DFT results

Cs$_2$LiPS$_4$ in Fddd
functional: r2SCAN+rVV10
volume per atom: 29.2 A^3/atom

ordered Zn$_{0.5}$Cd$_{0.5}$SnPAs in C2
functional: hybrid DFT (HSE06)
volume per atom: 25.5 A^3/atom

AgHg$_2$GaF$_8$ in C2/m
functional: DFT (r2SCAN)
volume per atom: 14.8 A^3/atom

GaAl5P3As3 in Pmm2
functional: DFT (r2SCAN)
volume per atom: 21.6 A^3/atom

ScHfSi2 in Amm2
functional: DFT (r2SCAN)
volume per atom: 17.4 A^3/atom

Ni$_2$Cu$_3$Al$_2$ in C2/m
functional: DFT (r2SCAN)
volume per atom: 11.7 A^3/atom

ordered In$_{0.2}$Ga$_{0.6}$Al$_{0.2}$ in C2/m
functional: DFT (r2SCAN)
volume per atom: 20.1 A^3/atom

Ni2GaAl in Fm-3m
functional: DFT (r2SCAN)
volume per atom: 11.8 A^3/atom

CrMoP$_2$ in P-3m1, superlattice with a 3 + 3 repeat
functional: DFT (PBEsol)
volume per atom: 13.1 A^3/atom

Ba$_2$PbO$_4$ in Pbam
functional: DFT (r2SCAN)
volume per atom: 17.9 A^3/atom
lab value: Ba2PbO4 (I4/mmm): volume = 17.53 Å³/atom (diffraction)

Nb$_3$V$_4$Sn$_2$ in P-3m1
functional: DFT (r2SCAN)
volume per atom: 16.9 A^3/atom

MgW2Si2 in P4/mbm
functional: hybrid DFT (HSE06)
volume per atom: 14.4 A^3/atom

ordered Sn$_{0.5}$Ge$_{0.5}$Te$_{0.125}$S$_{0.125}$Se$_{0.75}$ in Pm
functional: hybrid DFT (HSE06)
volume per atom: 25.9 A^3/atom

BaMo2O4 in Imma
functional: BEEF-vdW
volume per atom: 14.8 A^3/atom

ordered Mg$_{0.2}$Cd$_{0.8}$S$_{0.4}$Te$_{0.6}$ in R3m
functional: LDA+U
volume per atom: 28.8 A^3/atom

Ta6VCr2Co3 in Immm
functional: DFT (PBEsol)
volume per atom: 14.2 A^3/atom

ordered Zr$_{0.5}$Ti$_{0.5}$S in Pmma, superlattice with a 1 + 1 repeat
functional: DFT (r2SCAN)
volume per atom: 16.3 A^3/atom

Sn2Si2Ge in R3m, -1.6% uniaxial strain along [0001]
functional: GFN1-xTB (tight binding)
volume per atom: 26.4 A^3/atom

Cr$_3$Rh$_4$ in I4/mmm, -1.5% biaxial strain parallel to (001)
functional: DFT (PBEsol)
volume per atom: 12.4 A^3/atom

α-CoSO$_4$
functional: r2SCAN+U
volume per atom: 11.2 A^3/atom
lab value: CoSO4 (Pnma): volume = 11.45 Å³/atom (diffraction)

CuHg$_2$GaTe$_3$S in Cm
functional: DFT (r2SCAN)
volume per atom: 28.7 A^3/atom

Na$_3$AgAl$_2$B$_2$S$_8$ in C2
functional: DFT (PBEsol)
volume per atom: 18.8 A^3/atom

Rb$_2$Cu$_3$Br$_8$ in P-1
functional: r2SCAN+rVV10
volume per atom: 29.7 A^3/atom

V$_2$WCr$_2$ in R-3m
functional: DFT (PBEsol)
volume per atom: 12.7 A^3/atom